Computed values

r2SCAN+rVV10 run on SnS (P21/m) finished: atomic volume = 24.2 A^3/atom [observed: SnS (Pnma): volume = 24.19 Å³/atom (diffraction)]
r2SCAN+U+rVV10 run on Cs2CoC2O6 (C2/m, no. 12) finished: atomic volume = 14.8 A^3/atom
hybrid DFT (HSE06) run on GaPd (Pm-3m, no. 221) finished: atomic volume = 14.7 A^3/atom [observed: GaPd (P213): volume = 14.68 Å³/atom (295 K, diffraction)]
DFT (r2SCAN) run on Ag4MgCa (C2/m, no. 12) finished: atomic volume = 19.9 A^3/atom
rVV10 run on CS2 (Cmce) finished: atomic volume = 24.8 A^3/atom
PET-OMat-S (machine-learned potential) run on Al4Ga2N3As3 (Cm, no. 8) finished: atomic volume = 16.4 A^3/atom
BEEF-vdW run on RhCaGe3 (I4mm, no. 107) finished: atomic volume = 20.2 A^3/atom
DFT (PBEsol) run on NiPt6Co2Fe3 (Amm2, no. 38), at 3 GPa finished: atomic volume = 13.0 A^3/atom